crystal & space group & case & experiment & theory & remark & result \\
\hline
Ni$_7$Ta$_2$ & C2/m & - & - & r2SCAN meta-GGA & - & cell volume per atom 11.8 Å3/atom \\
stannite Cu2ZnSiTe4 & I-42m & - & - & r2SCAN's bands fitted to HSE06's (with spin-orbit coupling) & - & E$_g$ of the adopted band structure in HSE06 with spin-orbit interaction 0.84 eV \\
CuAu(101) on HfO2(001) (baddeleyite structure) & - & - & - & r2SCAN+rVV10 with HSE06 band edges & - & Schottky barrier Φ$_n$ 1.92 eV \\
BaGeO$_3$ (001)/InN (10$\bar{1}$0) heterointerface & - & - & - & r2SCAN+rVV10 with HSE06 band edges & - & valence band offset of BaGeO$_3$ with respect to InN -2.45 eV; conduction band offset of BaGeO$_3$ with respect to InN 2.37 eV \\
CeNi$_4$Si & Cmmm & - & - & r2SCAN meta-GGA & - & n(Si 3p) per atom summed over filled states 3.1; Si 3p-band center vs. E$_F$ (occupied states) -4.22 eV \\
C$_9$H$_{20}$ClO$_3$PV & P$\bar{1}$ & - & - & r2SCAN+rVV10 & - & m(V) 0.68 μ_B \\
Co3Ni4Rh2 & C2/m & - & - & r2SCAN meta-GGA & - & plasma frequency ω$_p$ 5.17 eV; Fermi velocity v$_F$ (rms) 3.79 ×10⁵ m/s; ρλ 9.55 ×10⁻¹⁶ Ω m²; lowest free-carrier plasma energy 4.94 eV; plasma frequency along the direction where it is highest 5.49 eV; ρ × λ (best axis) 9.07 ×10⁻¹⁶ Ω m² \\
elemental manganese & Im$\bar{3}$m & - & Mn (I-43m): volume 12.21 Å³/atom (298 K, diffraction) & DFT-LDA & - & cell volume per atom 10.1 Å3/atom \\
SrRh6Bi4 & P-6m2 & - & - & r2SCAN meta-GGA & - & imaginary part of the dielectric constant due to interband transitions at 3 eV 13; imaginary part of the dielectric constant due to interband transitions at 5 eV 7.6 \\
PtSTe on HfS2 & - & - & - & r2SCAN+rVV10 with HSE06 band edges & unreliable, as it has next to no gap; this method failed a lab check: barrier for holes & valence band offset of HfS$_2$ with respect to PtSTe -1.74 eV \\
IO$_5$Rb$_3$ & Cmcm & electrons as charge carriers & - & r2SCAN+SOC & - & thermoelectric power (TEP) at 900 K with doping of 1e+18 per cubic centimetre -574 μV K⁻¹; thermoelectric power (TEP) at 900 K with doping of 1e+19 per cubic centimetre -377 μV K⁻¹; thermoelectric power (TEP) at 900 K with doping of 1e+20 per cubic centimetre -190 μV K⁻¹; thermoelectric power (TEP) at 900 K with doping of 1e+21 per cubic centimetre -52 μV K⁻¹ \\
AlBaMg & Pnma & - & - & r2SCAN meta-GGA & - & cell volume per atom 31.3 Å3/atom \\
Ba$_2$F$_6$OTi & Cc & - & - & r2SCAN meta-GGA & - & bulk modulus divided by modulus of rigidity 2.10; longitudinal speed of sound 4.57 km/s; transverse elastic wave velocity v$_t$ 2.47 km/s; average sound velocity 2.75 km/s; Debye temp. 330 K; minimum lattice thermal conductivity 0.86 W m⁻¹ K⁻¹ \\
Ga$_2$MgSc$_3$ & P4/mmm & - & - & r2SCAN meta-GGA & - & real part of the dielectric function at 633 nm -5.8; absorptive part ε$_2$ of the complex permittivity for 633 nm light 25 \\
RbKAgO(NO3) & P4 & - & - & r2SCAN meta-GGA & - & formation energy per atom -0.94 eV per atom \\
Ni2Al9 & P21/c & - & - & r2SCAN meta-GGA & - & free-carrier plasma energy without interband screening 4.83 eV; smallest principal Drude plasma energy ħω_p 4.25 eV; lowest plasmon energy 17.31 eV; Q$_{LSP}$ (−ε′/ε″) at 633 nm 0.28; solar absorptance of an opaque sample 28 %; visible light transmission (VLT) through a 10 nm film 9 % \\
C49-titanium disilicide (111) surface & - & - & TiSi2 (Fddd): work function 4 eV & r2SCAN meta-GGA & - & work function 4.32 eV \\
NaO$_{14}$P$_4$Ti$_2$ & P1 & - & - & r2SCAN+U & - & net magnetization 0.05 μB per atom \\
BrHITm & R3m & - & - & r2SCAN+rVV10 & - & conduction-band density-of-states effective mass 3.8 mₑ; 300 K effective density of conduction-band states N$_C$ 1.9e+20 per cm³; energy separation to the next conduction band 0.51 eV; hole mass 0.99 mₑ; density of states effective mass of holes 2.2 mₑ; VB effective density of states at room temperature 8.3e+19 per cm³ \\
manganese ditelluride & Cmce & +1.6% biaxial strain in the (001) plane, other dimensions held & unstrained MnTe2 (pyrite, Pa-3): ordered moment 5 μB (for Mn) & r2SCAN+rVV10 & - & DOS near E$_F$ (about ±0.2 eV) 0.428 states/eV per atom; spin polarization near E$_F$ 65.90 %; max. atomic spin moment m$_s$ 3.713 μ_B; energy difference ΔE with respect to the unstrained lattice 3.840 meV/atom; direction-averaged in-plane stress σ$_{ip}$ (positive for tension) 1.450 GPa \\
dicobalt germanide & Pnma & V$_\text{Co}$[0] center, site 4c at 0.17 0.25 0.56, Co-rich & - & r2SCAN meta-GGA & - & formation energy of the unrelaxed defect 0.53 eV; ΔM$_{net}$ -0.5 μ_B \\
LaBiTc2O10 & P1 & - & - & r2SCANh & - & calculated direct gap E$_g$^dir 3.31 eV; calculated band-gap energy (incl. SOC) 3.25 eV; density 5.30 g/cm^3; E$_{compound}$ − E$_{competing}$ phases 9 meV/atom \\
LaPd$_4$Se$_2$ & P4$_2$/mnm & - & - & r2SCAN meta-GGA & - & ρλ product along the least favorable axis 42.9 ×10⁻¹⁶ Ω m² \\
La2InSn & Imma & - & - & r2SCAN meta-GGA & - & ρλ product along the least favorable axis 27.6 ×10⁻¹⁶ Ω m² \\
C$_2$I$_7$Y$_6$ & C2/m & - & - & r2SCAN+rVV10 & - & cell volume per atom 29.3 Å3/atom \\
Ga8Ge2O15 & C2/m & (10-1) surface & - & r2SCAN meta-GGA & - & surface ionization potential (IP) 5.88 eV \\
Ag$_2$F$_6$Hf & P$\bar{6}$2m & - & - & r2SCAN meta-GGA & signs depend on the cell's orientation & electronic contribution to the electro-optic coefficient r11 0.62 pm/V \\
RuRhGa2 & Fm-3m & - & - & GGA-PBEsol & doubtful & Fermi-surface average of v$_F$ 7.713 10⁵ m/s \\
LiCo2TeO6 & P1 & - & - & r2SCAN+U & - & NN Co–O separation 1.90 Å; NN Te–O separation 1.91 Å; NN Li–O separation 1.96 Å \\
Nb9Pt4Ge & I4/mcm & - & - & r2SCAN meta-GGA & - & cell volume per atom 16.9 Å3/atom \\
Cu$_2$U$_3$O$_8$(CO$_3$)$_2$(OH)$_2$·4H$_2$O & P$\bar{1}$ & - & - & r2SCAN+U+rVV10 & - & NN H–O separation 0.97 Å; NN C–O separation 1.26 Å; NN U–O separation 1.80 Å; NN Cu–O separation 1.94 Å \\
monoclinic perovskite bismuth scandium oxide & - & - & - & r2SCAN+rVV10 & - & modulus of rigidity 64 GPa; Young's modulus (Y) 160 GPa \\